Computed values

At the r2SCAN meta-GGA level, W$_{2}$Re$_{2}$AlSi$_{7}$ (Imm2) shows a mean atomic volume of 13 Å³/atom.

At the r2SCAN meta-GGA level, WGe2 (I4/mmm) shows a mean atomic volume of 15 Å³/atom.

At the r2SCAN+rVV10 level, Rb$_{2}$Na$_{2}$ThTe$_{4}$ (C2/m) shows a mean atomic volume of 37 Å³/atom.

At the r2SCAN meta-GGA level, BaNi$_{5}$Sb$_{2}$ (Immm) shows a mean atomic volume of 17 Å³/atom.

At the r2SCAN meta-GGA level, Hf$_{2}$Pt$_{2}$Sn (P4/mbm) shows a mean atomic volume of 19 Å³/atom.

Measurements on C10H8N2S (P-1) at ambient pressure find a volume of 10.49 Å³/atom (120 K, diffraction). At the r2SCAN+D3(BJ) level, C$_{10}$H$_{8}$N$_{2}$S (P$\bar{1}$) (external pressure of 4.5 GPa) shows a mean atomic volume of 8 Å³/atom.

According to optB86b-vdW, CuAl2-type CuIn2 (I4/mcm) has a mean atomic volume of 20 Å³/atom.

At the r2SCAN meta-GGA level, La$_{2}$AgAu (Pmn2$_{1}$) shows a mean atomic volume of 28 Å³/atom.

At the r2SCAN meta-GGA level, KPtIn$_{6}$ (P4/mmm) shows a mean atomic volume of 27 Å³/atom.

At the r2SCAN meta-GGA level, MnFePt$_{2}$ (P4/mmm) shows a mean atomic volume of 14 Å³/atom.

At the DFT (PBEsol) level, CeMnNiGe$_{2}$ (I$\bar{4}$m2) shows a mean atomic volume of 17 Å³/atom.

At the r2SCAN+U level, Ac$_{2}$FeAlO$_{6}$ (R32) shows a mean atomic volume of 12 Å³/atom.

According to r2SCAN meta-GGA, Tb$_{3}$Cr$_{3}$Ge$_{2}$Te$_{2}$ (P4mm) has a mean atomic volume of 23 Å³/atom.

Experiment gives Mn3Si (Fm-3m) a volume of 11.67 Å³/atom (diffraction). At the r2SCAN meta-GGA level, Mn$_{3}$Si (Fm$\bar{3}$m) shows a mean atomic volume of 11 Å³/atom.

According to r2SCAN+rVV10, K4Ac3NpS8 (R-3m) has a mean atomic volume of 30 Å³/atom.

According to MACE-MPA-0+D3(BJ) (machine-learned potential), I2Br (C2) (-1% uniaxial strain along [100]) has a mean atomic volume of 41 Å³/atom.

At the LDA+U level, Nd$_{3}$SrN (Pm$\bar{3}$m) shows a mean atomic volume of 26 Å³/atom.

At the DFT (PBEsol) level, ZnPbTi$_{4}$N$_{2}$ (P$\bar{6}$m2) ((0001) biaxial strain, ε = +1.6%) shows a mean atomic volume of 14 Å³/atom.

According to r2SCAN+U+rVV10, Ba$_{5}$SrNd$_{2}$Fe$_{4}$O$_{15}$ (Cc) has a mean atomic volume of 15 Å³/atom.

According to r2SCAN+rVV10, Li3IrIn4 (I4/mmm) has a mean atomic volume of 17 Å³/atom.

According to DFT (PBEsol), CuPdSn (I4/mmm) has a mean atomic volume of 16 Å³/atom.

At the PET-OMat-S (machine-learned potential) level, Pd$_{2}$Ni$_{2}$GeTa (P4mm) shows a mean atomic volume of 15 Å³/atom.

At the r2SCAN meta-GGA level, VFePt$_{2}$ (Pmmn) shows a mean atomic volume of 14 Å³/atom.

According to r2SCAN+rVV10, K2InCl3 (Pmmn) has a mean atomic volume of 30 Å³/atom.

At the r2SCAN meta-GGA level, Au$_{5}$Sn$_{4}$Bi (P3m1) shows a mean atomic volume of 25 Å³/atom.

According to DFT (PBEsol), LaPtNiIn$_{2}$ (P4/nmm) has a mean atomic volume of 21 Å³/atom.

According to r2SCAN+rVV10, Cs4AuHF2 (P2/m) has a mean atomic volume of 32 Å³/atom.

According to r2SCAN+rVV10, SrLa$_{5}$Te$_{6}$ (C2/m) has a mean atomic volume of 34 Å³/atom.

At the r2SCAN meta-GGA level, Ta$_{5}$CrMn$_{4}$ (P4/mmm) shows a mean atomic volume of 14 Å³/atom.

At the r2SCAN meta-GGA level, Mg$_{3}$MoN$_{4}$ (P$\bar{1}$) shows a mean atomic volume of 10 Å³/atom.

According to r2SCAN meta-GGA, ScAg$_{2}$Bi (P4/mmm) has a mean atomic volume of 21 Å³/atom.

At the r2SCAN meta-GGA level, K$_{2}$Al$_{2}$O(OH)$_{6}$ (Aea2) shows a mean atomic volume of 11 Å³/atom.